Calculated properties

| Formula | Symmetry | System | Method | Remark | Result | experiment |
|---|---|---|---|---|---|---|
| Bi3ScS6 | R-3, #148 | 300 K | r2SCAN+rVV10 | - | force from third-order IFCs as % of that from second-order IFCs at classical thermal displacements 20; four-phonon share of heat-carrying phonon scattering in per cent 11; off-diagonal contribution to lattice thermal conductivity in percent 25 | - |
| Ni4B3 on 6H-SiC(000-1) | - | - | r2SCAN with HSE06 band edges | this method failed its lab check | E_c − E_F at the interface 0.92 eV; E_F − E_v at the interface 1.99 eV | - |
| wurtzite-stannite Cu2CdGeS4 | Pmn21 | - | r²SCAN | signs depend on the cell's orientation | d33 (SHG) 33.7 pm/V; d32 (SHG) -16.3 pm/V; d31 (SHG) -4.35 pm/V | - |
| Cs2AlBS4 | Fddd, #70 | - | r2SCAN+rVV10 | - | energy above hull (E_hull) 48 meV per atom; atomisation energy per atom 4.24 eV per atom; D_calc 3.21 g/cc | - |
| Y3Pd12Sb | P4/mmm | - | r²SCAN | - | interband contribution to ε_2 at 3 eV 19; interband contribution to ε_2 at 5 eV 9.2 | - |
| KCaSb | P4/nmm, #129 | - | r²SCAN | - | electron effective mass 0.70 mₑ | - |
| Hf2ZrNi4Bi4 | I-42m, #121 | - | r²SCAN | - | square root of the c-axis mean-square displacement (MSD) of Hf at 298 K 0.066 Å; u_rms,⊥c(Hf, 298 K) 0.068 Å; square root of the c-axis mean-square displacement (MSD) of Zr at 298 K 0.072 Å; u_rms,⊥c(Zr, 298 K) 0.066 Å; square root of the c-axis mean-square displacement (MSD) of Ni at 298 K 0.075 Å; u_rms,⊥c(Ni, 298 K) 0.074 Å | - |
| Bi3InS6 | R3m | - | r2SCAN with spin–orbit coupling | The undoped crystal's own electrons and holes change the coefficient by 10 μV/K or more up to 10¹⁸ per cm³ at 600 K and up to 10¹⁹ at 900 K, and the second set's often at heavier doping and lower temperature too. Those values, of which some even have their sign reversed, hang on the gap, and on giving electrons and holes the same relaxation time. r2SCAN usually makes a gap too narrow. HSE06 gives these bands a gap of 0.81 eV | a-axis electrical conductivity per relaxation time σ/τ of the undoped material at room temperature 1.9e-05 ×10¹⁸ per Ω m s; a-axis electrical conductivity per relaxation time σ/τ of the undoped material at 600 K 0.017 ×10¹⁸ per Ω m s; a-axis electrical conductivity per relaxation time σ/τ of the undoped material at 900 K 0.21 ×10¹⁸ per Ω m s | - |
| Pb2TiSiO6 | P4/mmm | - | MACE-MPA-0 (machine-learned potential) | - | lowest Γ-point phonon frequency excluding acoustic modes (imaginary reported as negative) -314.9 cm-1 | - |
| Sc4SeS5 | C2/m, #12 | F_Se defect, under the most favorable growth conditions for the defect | r2SCAN with HSE06 band edges | - | E_form (E_F at midgap) 0.62 eV | - |
| CaIrO3 | Cmcm | - | r²SCAN | - | Pugh's ratio B/G 2.18; compressional wave velocity 5.93 km/s; transverse speed of sound 3.16 km/s; mean sound velocity v_m 3.53 km/s; θ_Debye 469 K; κ_L,min 1.4 W/m·K | Debye temperature = 433 K (polycrystal, calorimetric, Cp/T against T^2 below 14 K) |
| La5MnPb3 | Pbcm | - | r²SCAN | - | volume per atom 32.4 Å^3/atom | - |
| ferroelectric LiNbO3 | R3c | Ga on Li's site | DD-RSH-CAM | further charges may be stable | (+2/+1) defect level above the top of the valence band 4.84 eV; (+2/+1) defect level below the bottom of the conduction band 1.36 eV | - |
| Na5FeF8 | Cmmm | - | r2SCAN+U | - | saturation magnetic polarisation J_s 0.30 T | - |
| FeNi14Ir | Amm2 | - | r²SCAN | - | formation energy from the elements 0.00 eV per atom | - |
| HfGeN2O | Cc | (010) surface, 9.3 Å film | r²SCAN | - | average nearest-neighbor distance 1.810 Å; film thickness t from the outermost nuclear positions 8.825 Å; closest atom–atom distance 1.743 Å | - |